DFT results

Measurements on Ni3In (P63/mmc) find a band gap of 0 eV (a metal, no gap) and a Sommerfeld coefficient of 51.6 mJ/(mol K²) (with the phonons' share taken from Ni₃Sn, at a low temperature, from the heat capacity, on a sintered polycrystal). PBEsol+DMFT at 600 K with a fixed double counting, paramagnetic predicts that Ni3In (P63/mmc) (double counting: fixed, kelvin: 600) has a paramagnetic DMFT band gap of 0.0 eV, a mass renormalisation factor within DMFT of 1.8, a γ per formula unit (DMFT) of 26.8 mJ/(mol K²), a largest persistent on-site moment along one axis in the paramagnetic DMFT solution of 0.2 μ_B and a highest DMFT-calculated instantaneous local moment along the quantization axis of 1.00 μ_B. r2SCAN, harmonic, at constant volume predicts that rhombohedral NaCa3SbO6 (#167) (element: Sb) has a lattice specific heat at 298 K in the harmonic approximation (r2SCAN) of 220 J/(mol K).